Simulation summary

With r2SCAN, we obtain for ZnNbF6 in P312 a mean force-constant self-term for Zn of 164 N/m, a mean force-constant self-term for Nb of 514 N/m and a mean force-constant self-term for F of 121 N/m.
Calculations on TmNb3MoS8 in Cmcm with r2SCAN yield an enthalpy of formation of -1.48 eV/atom.
With HSE06, we obtain for LaTi(PO4)2 in C2 a calculated direct band gap of 3.43 eV.
With r2SCAN+rVV10 shifted to the HSE06 gap, we obtain for C15H8O4 in P-1 a calculated blueshift of the absorption onset from the bandgap of 0.19 eV, a direct optical absorption onset E_onset at 10 μm⁻¹ of 3.17 eV, a 589 nm absorption coefficient due to k-conserving transitions of 0.00 per μm and a theoretical maximum power conversion efficiency of a 0.5 μm thick solar cell from direct absorption of 11.1 %.
Measurements on SiO2 (P3221) find a band gap of 9.0 eV (quartz, approximate). Calculations on low quartz (silicon(IV) oxide) with GW (G₀W₀@r2SCAN) yield a calculated Eg of 9.75 eV.
With r2SCAN with HSE06's shift, we obtain for amorphous Si72Ge21B7 oxide (remark: a learned potential made the glass) a calculated Tauc-plot optical bandgap of 6.430 eV and a RI at 633 nm of 1.487.
With r2SCAN+rVV10, we obtain for Pm-3m LaPb3(100) on I-43d Bi4Ge3O12(100) a smallest cross-interface atomic separation of 2.32 angstrom and an interface dipole of -0.72 eV.
Calculations on 3R-AgRhO2 with r2SCAN shifted to the HSE06 gap yield a refractive index at 589 nm (E ⊥ c) of 3.12 and a c-axis refractive index at 589 nm of 3.29.
With HSE06, we obtain for GdMoO5 in P2_1/c a calculated direct band gap of 3.88 eV.
Measurements on unstrained LaNiO3 (R-3c) find a volume of 11.25 Å³/atom (diffraction). Calculations on perovskite LaNiO3 in R-3c (biaxial ε∥ = -1.5%, (0001) plane) with r2SCAN+SOC yield a volume of 10.9 Å³ per atom.
With r2SCAN+SOC, we obtain for C9H13F6N2O2PRu in P1 an energy separation of the spin-split valence bands of 6 meV and a spin-splitting energy ΔE (CB) of 2 meV.
Calculations on C12H16Cl4CuN2 in C2/c with r2SCAN+rVV10 yield a minimum N–H interatomic distance of 1.03 angstrom, a minimum H–C interatomic distance of 1.08 angstrom, a minimum N–C interatomic distance of 1.34 angstrom and a minimum Cu–Cl interatomic distance of 2.24 angstrom.
With r2SCAN+rVV10, we obtain for a-Si$_{0.61}$C$_{0.05}$H$_{0.34}$ (density 2.059 g/cm³) (remark: a learned potential made the glass; the alloy has partly unmixed) an average Born dynamical charge of carbon of -0.40 e, an average Born dynamical charge of hydrogen of -0.27 e and an average Born dynamical charge of silicon of 0.19 e.
With r2SCAN, we obtain for the (010) surface of YWO4 in C2/c (16.4 Å film) an electronic density of states near the Fermi level (within about 0.2 eV) of 0.442 states/eV per atom.
With r2SCAN, we obtain for TmHg in Pm-3m (remark: metallic, and in good metals electrons carry most of the heat) a B/G ratio of 2.46, a speed of sound (longitudinal) of 3.11 km s⁻¹, a shear sound velocity of 1.59 km s⁻¹, a mean sound velocity vm of 1.79 km s⁻¹, a Debye temperature of 184 K and a minimum phonon thermal conductivity of 0.42 W/(m·K).
With r2SCAN, we obtain for FeAsS in P21/c (at 600 K) a 50% thermal conductivity accumulation frequency of 107 cm⁻¹ and a 90% thermal conductivity accumulation frequency of 199 cm⁻¹.
Calculations on Rb2Er2TeS6 in C2/m with HSE06 (remark: 4f levels left out) yield a calculated Eg of 3.13 eV.
With r2SCAN+U, we obtain for NaDyNiWO6 in P2_1 a ⟨V_Bader⟩(Na) of 7.9 Å^3, a ⟨V_Bader⟩(Dy) of 12.7 Å^3, a ⟨V_Bader⟩(Ni) of 8.8 Å^3, a ⟨V_Bader⟩(W) of 8.6 Å^3 and a ⟨V_Bader⟩(O) of 12.5 Å^3.
Calculations on V2Pt3Pd in Pmm2 with PBEsol yield a B0 of 265 GPa.
With r2SCAN+U, we obtain for MgMnTeO6 in P-31c (300 K) a lattice thermal conductivity κL of an individual 100 nm crystallite along the a axis of 10 W/(m·K), a lattice thermal conductivity along the b axis within a single 100 nm grain of 10 W/(m·K) and a lattice contribution to the thermal conductivity along c within one grain of size 100 nm of 4.2 W/(m·K).
Calculations on Cu3ZnFe4O12 in Im-3 with r2SCAN+U yield a size of the O NMR quadrupolar coupling CQ of 6.12 MHz and a highest O NQR frequency of 1.79 MHz.
Calculations on BaMgRhAl2 in P4/mmm with r2SCAN yield an ε′(633 nm) of 11 and an ε2 at 633 nm of 14.
With r2SCAN+rVV10, we obtain for a-As–Te–Se (19 at.% As, 34 at.% Te and 47 at.% Se) (remark: a learned potential made the glass) a static relative permittivity of 23.6.
With PBEsol+SOC, we obtain for TiAl3-type TaGa3 a plasma frequency of 2.2 eV, a root-mean-square Fermi velocity of 0.43 ×10⁶ m/s, an electron–phonon coupling-weighted log-average phonon energy ħω_log of 15 meV, a λ-weighted rms phonon frequency √⟨ω²⟩ of 17 meV, an EPC constant λ × second moment of the phonon energy ⟨ω²⟩ of 46 meV² and a phonon energy at which the cumulative electron-phonon coupling λ(ω) reaches half its total of 15 meV.
With r2SCAN, we obtain for NaSrP3O9 in P-1 (300 K) a median free path ℓ of the phonons that carry heat of 9.6 nm, a median speed of heat-carrying phonons of 2.7 km s⁻¹ and a median τ of heat-carrying phonons of 3.2 ps.
Calculations on TlTbS2 in R-3m with r2SCAN+rVV10 (remark: 4f levels left out) yield a calculated Eg of 1.78 eV.
Calculations on YAgZrS4 in Imma with r2SCAN yield a hole effective mass along the a axis of 0.28 m_0, an effective hole mass along the crystallographic c axis of 0.80 m_0 and a hole eff. mass (b direction) of 2.3 m_0.
Calculations on the (100) surface plane of PtGeSe in Pca2_1 (atoms: as cut) with r2SCAN+rVV10 yield a surface ionisation potential from a semi-local functional of 5.68 eV and a depth of the conduction band minimum below the vacuum level in semilocal DFT of 4.87 eV.
Calculations on cadmium at the iron position (Cd_Fe) in Sc2FeS4 in I4_1/amd (sublattice concentration 1/4) with PBEsol+DMFT yield a largest persistent d-electron local moment in the paramagnet of 3.400 Bohr magnetons and a largest unscreened (instantaneous) d-shell local moment of 3.469 Bohr magnetons.
Calculations on RhZnCu4 in F-43m with HSE06 yield a volume of 12.8 Å³ per atom.
With r2SCAN, we obtain for a neutral indium vacancy defect (Vac_In) in Pd2Au3In in Fddd (36-atom supercell, referenced to the pure elements) an energy of formation of 2.11 eV.
With r2SCAN+rVV10, we obtain for C7H14N4O5S in P1 a B0 of 25 GPa.